Computed values

Crystal & Symmetry & System & Method & Remark & Result & experiment \\
\hline
orthorhombic Na$_2$InGaH$_4$ & Amm2 & under uniaxial strain of +0.8% in the [001] direction & hybrid DFT (HSE06) & - & calculated energy gap 1.4 eV & - \\
monoclinic Tl$_3$InO$_3$ & P2$_1$/m & - & r2SCAN+rVV10 & - & mean net atomic charge of Tl from Bader analysis 0.62 e; mean net atomic charge of In from Bader analysis 1.89 e; mean net atomic charge of O from Bader analysis -1.25 e & - \\
MgTeO4 & P21/c & - & r2SCAN with the gap of HSE06, with independent particles & - & extinction coefficient κ of the film at a wavelength of 532 nm 0.00; refractive index n of the film at 532 nm 1.91 & - \\
cubic Dy$_2$O$_3$ & Ia$\bar{3}$ & Ca-for-Dy substitution (CaDy), 8a site (0, 0, 0), most favorable growth conditions for the defect & r2SCAN with HSE06 band edges & further charges may be stable & formation energy at the VBM for charge state +1 1.74 eV; formation energy at the VBM for charge state 0 1.55 eV; formation energy at the VBM for charge state -1 2.53 eV & - \\
orthorhombic TiIr$_3$Zn$_2$ & Cmmm & - & DFT (r2SCAN) & - & EFG tensor eigenvalue V$_{zz}$ for Ti 0.36 ×10²¹ V/m²; electric field gradient asymmetry η at the titanium nucleus 0.34; magnitude of C$_Q$(Ti) 2.14 MHz; maximum titanium nuclear quadrupole resonance (NQR) frequency 0.453 MHz & - \\
Hf$_{16.67}$Si$_{16.67}$O$_{66.67}$ glass (at.%) & - & Cl-for-O substitution (ClO), average over sites & hybrid DFT (HSE06) & this method missed its lab check; a learned potential made the glass; only 2 of 6 sites gave a value & unrelaxed charge transition level from E$_{VBM}$, 0 → -1 in the 0 geometry 5.88 eV; vertical transition level (0 → -1), depth below the conduction band minimum 0.03 eV & - \\
tetragonal LaSb & I4$_1$md & - & DFT (r2SCAN) & - & formation energy -1.3 eV atom⁻¹ & LaSb (Fm-3m): formation enthalpy = -261.1 kJ/mol (300 K, direct-reaction isoperibol calorimetry) \\
trigonal Mg$_4$Bi & P$\bar{3}$m1 & - & hybrid DFT (HSE06) & - & lowest zone-center optical phonon frequency (negative if imaginary) 33.87 1/cm & - \\
orthorhombic Nb$_4$O$_5$ & Cmmm & element: Li & DFT (r2SCAN) & - & calculated electronic band gap with the voids filled by Li atoms 0.00 eV & - \\
NiSi in contact with CdSe(0001) & - & - & DFT (r2SCAN) & - & interface energy per unit area 1.42 J m-2 & - \\
monoclinic Mg$_5$Zn & Cm & - & DFT (r2SCAN) & metallic, and in good metals electrons carry most of the heat & Pugh's ductility index (B/G) 2.27; longitudinal wave velocity 5.24 km s⁻¹; transverse sound velocity 2.76 km s⁻¹; mean sound velocity v$_m$ 3.09 km s⁻¹; T$_D$ 334 K; minimum lattice contribution to the thermal conductivity 0.79 W/mK & - \\
monoclinic AuAsO$_2$ & C2/m & - & DFT-PBEsol & - & formation energy -0.6 eV atom⁻¹ & - \\
In$_2$Te$_5$(I) & Cc & (0 1 1) surface & r2SCAN+rVV10 & may be polar & surface formation energy 0.4 J m-2 & - \\
cubic Yb$_3$Ir$_4$Ge$_{13}$ & Pm$\bar{3}$n & - & DFT (r2SCAN) & - & 5d-projected local density of states at the Fermi level per eV per ytterbium atom 0.24; 4f-projected local density of states at the Fermi level per eV per ytterbium atom 1.39; 5d-projected local density of states at the Fermi level per eV per iridium atom 0.27; 4s-projected local density of states at the Fermi level per eV per germanium atom 0.055; 4p-projected local density of states at the Fermi level per eV per germanium atom 0.32 & - \\
tetragonal LaNi$_2$Si$_2$N & I4/mmm & - & DFT (r2SCAN) & - & interband ε$_2$ at 0.5 eV 25; interband ε$_2$ at 0.75 eV 29; interband ε$_2$ at 1 eV 31; interband ε$_2$ at 1.25 eV 13; interband ε$_2$ at 1.5 eV 9.2; interband ε$_2$ at 2 eV 7.5 & - \\
ScAs in contact with Ga$_2$AsP(001) & - & - & DFT (r2SCAN) & - & interface energy per unit area 0.91 J m-2 & - \\
trigonal Sr$_3$MnSi$_2$O$_8$ & P$\bar{3}$m1 & (11$\bar{2}$0) surface, terminated by 2 O over Sr$_3$MnSi$_2$O$_4$, from the bulk band edges & r2SCAN+U & - & surface ionisation energy 5.4 eV & - \\
tetragonal K$_8$CaTe$_6$ & I$\bar{4}$2m & - & r2SCAN+rVV10 & - & reflectance at 450 nm 14 %; reflectance at 550 nm 10 %; reflectance at 633 nm 11 %; reflectance at 650 nm 15 % & - \\
tetragonal Al$_2$Sn(BO$_3$)$_2$F$_2$ & I4$_1$/amd & Cl-for-O substitution (ClO), Wyck. 32i, x/a = 0.1, y/b = 0.13, z/c = 0.72 & r2SCAN with HSE06 band edges & - & zero-phonon energy for hole capture at a centre of charge 0 3.65 eV; relaxation energy for hole capture in charge state 0 1.67 eV; average phonon energy for hole capture in charge state 0 54 meV; classical barrier ΔE$_b$ for non-radiative hole capture in the 0 charge state 0.58 eV; emission maximum assuming radiative hole capture by a center of charge 0 1.98 eV; emission FWHM at 300 K for hole capture in charge state 0 0.80 eV & - \\
monoclinic IrPt$_2$S$_6$ & C2/m & - & HSE06+D3(BJ) & - & electronic DOS in a window of about ±0.4 eV centered on the Fermi energy 0.306 states/eV per atom & - \\
tetragonal AgNbF$_6$ & P4$_2$/mcm & - & DFT (r2SCAN) & - & rigidity modulus 4.0 GPa; tensile modulus 11.6 GPa; Poisson ratio (ν) 0.45; volumetric mass density 4.47 g/cm^3; bulk modulus 40.5 GPa; universal anisotropic index 9.6 & - \\
Ruddlesden-Popper Ba$_2$ZrS$_4$ & - & Al-for-Zr substitution (AlZr) & r2SCAN+rVV10 with HSE06 band edges & The perfect crystal gains by a distortion that a defect or a carrier set off in another calculation, so it is probably unstable at 0 K, and these numbers are for the undistorted form & transition level ε(0/1-) measured from the VBM 0.43 eV; transition level ε(0/1-) measured down from the CBM 0.93 eV & - \\
orthorhombic EuHfO$_3$ & Imma & - & r2SCAN shifted to the HSE06 gap & - & refractive index at 589 nm for light polarized along a 2.28; n$_b$(589 nm) 2.27; refractive index for 589 nm light polarised parallel to the c-axis 2.32 & - \\
cubic Rh$_6$SnSb & Fm$\bar{3}$m & - & DFT (r2SCAN) & - & EFG tensor eigenvalue V$_{zz}$ for Rh -4.10 ×10²¹ V/m²; electric field gradient asymmetry η at the rhodium nucleus 0.62; EFG tensor eigenvalue V$_{zz}$ for Sn 0.00 ×10²¹ V/m²; EFG tensor eigenvalue V$_{zz}$ for Sb 0.00 ×10²¹ V/m² & - \\